Simulation summary

Ra2CuTeO6 [C2/m]
functional: r2SCAN+U
volume: 14.9 Å³ per atom

Al₃Dy [R-3m, rhombohedral]
functional: r2SCAN
volume: 19.2 Å³ per atom

N₅PrWZn₃ [P1, triclinic]
functional: r2SCAN
volume: 13.9 Å³ per atom

Bi₆FeO₁₈Ti₄ [Fmm2, orthorhombic]
functional: r2SCAN+U
volume: 13.3 Å³ per atom

zinc-blende BePo [F-43m]
functional: r2SCAN
volume: 25.6 Å³ per atom

MgPd3Au2 [Cmmm]
functional: r2SCAN
volume: 16.0 Å³ per atom

F₉Rb₃Zn₂ [R-3c, rhombohedral]
functional: r2SCAN
volume: 15.7 Å³ per atom

C₁₈H₆F₁₀ [P-1, triclinic]
functional: r2SCAN+rVV10
volume: 10.6 Å³ per atom
lab value: volume = 11.31 Å³/atom (183 K, diffraction)

rhombohedral chromium(III) chloride
functional: rev-vdW-DF2
volume: 21.8 Å³ per atom
lab value: CrCl3 (P3212): volume = 22.60 Å³/atom (diffraction)

MoV₅ [P-3m1, trigonal], +1.2% biaxial strain in the (0001) plane
functional: OFR2
volume: 13.5 Å³ per atom

AsBa₂MgP [Cmc2₁, orthorhombic]
functional: r2SCAN+rVV10
volume: 31.2 Å³ per atom

AlSb₀.₉₆₄N₀.₀₃₆ [F-43m, cubic], random solid solution
functional: r2SCAN+rVV10
volume: 28.1 Å³ per atom

As₃Ca₂Ni₄Rh [P-4m2, tetragonal]
functional: r2SCAN
volume: 15.9 Å³ per atom

IrLuO₆Ra₂ [Fm-3m, cubic]
functional: r2SCAN
volume: 14.7 Å³ per atom

F₆MgZn₂ [P-31m, trigonal], at 8 GPa
functional: r2SCAN
volume: 10.4 Å³ per atom

GaS₈Zr₅ [C2/m, monoclinic]
functional: r2SCAN
volume: 22.0 Å³ per atom

Be₂Cd₂SeTe₃ [Amm2, orthorhombic]
functional: PBEsol
volume: 26.2 Å³ per atom

nickel gallium sulfide [C2/m, monoclinic], -4.5% biaxial strain in the (001) plane
functional: rev-vdW-DF2
volume: 18.2 Å³ per atom

CNb₂Se₂ [C2/m, monoclinic]
functional: r2SCAN+D3(BJ)
volume: 17.3 Å³ per atom

CdO₅Zn₄ [Immm, orthorhombic]
functional: PBEsol
volume: 10.4 Å³ per atom

C₆Hf₅Sc [C2/m, monoclinic]
functional: r2SCAN
volume: 12.5 Å³ per atom

Li2HgBi [F-43m]
functional: r2SCAN+rVV10
volume: 22.4 Å³ per atom

B₄HfV₃ [Pmm2, orthorhombic]
functional: r2SCAN
volume: 10.0 Å³ per atom

Cs2NaSbBr6 [Fm-3m]
functional: r2SCAN+rVV10
volume: 35.5 Å³ per atom